DFT results

orthorhombic BaMn2O(PO4)2 [Pnma] was studied in a learned potential, quasi-harmonic to first order, at constant pressure, without any electrons' part, on a structure that the potential relaxed and DFT didn't, where its heat capacity at constant pressure at 300 K by a learned potential equals 238 J/(mol K).
hexagonal GaTi3N2 [P63/mmc] was studied in a learned potential, quasi-harmonic to first order, at constant pressure, without any electrons' part, on a structure that the potential relaxed and DFT didn't, where its heat capacity at constant pressure at 300 K by a learned potential equals 118.2 J/(mol K).
Within a learned potential, quasi-harmonic to first order, at constant pressure, on a structure that the potential relaxed and DFT didn't, cubic cobalt(II) oxide (CoO) [Fm-3m] is found to have a heat capacity at constant pressure at 300 K by a learned potential of 42.6 J/(mol K). Experiment gives it a heat capacity of 55.2 J/(mol K) (298.15 K, evaluated compilation).
ZnIn5O8 [F-43m] was studied in a learned potential, quasi-harmonic to first order, at constant pressure, without any electrons' part, on a structure that the potential relaxed and DFT didn't, where its heat capacity at constant pressure at 300 K by a learned potential equals 288 J/(mol K).